First-principles data

| Formula | Symmetry | System | Functional | Result | observed |
|---|---|---|---|---|---|
| rhombohedral TeO3 | R-3c, No. 167 | - | HSE06 hybrid DFT | calculated band gap 2.93 eV | band gap 3.25 eV (VF3-type rhombohedral (phase I, beta-TeO3), powder) |
| Mg8SeSTe6 | Pm | -1% uniaxial strain along [010] | r2SCAN+D3(BJ) | V/N 30.5 A^3/atom | - |
| TaSi2 on Ge(111) | - | - | r2SCAN with HSE06 band edges | ΦBn 0.61 eV; ΦBp 0.05 eV | - |
| tetragonal SrRu2Ge2 | I4/mmm, No. 139 | (100) slab, 4.3 Å thick film | DFT (PBEsol) | surface energy γ 1.71 J/m² | - |